DFT results

compound	space group	system	functional	atomic volume [Å^3/atom]	observed
rhombohedral Bi2Te3	R-3m	at 4.5 GPa	r2SCAN+D3(BJ)	31.5	Bi2Te3 (R-3m) at ambient pressure: volume 33.95 Å³/atom (diffraction)
VTa8	I4/mmm	-	PET-OMat-S (machine-learned potential)	17.8	-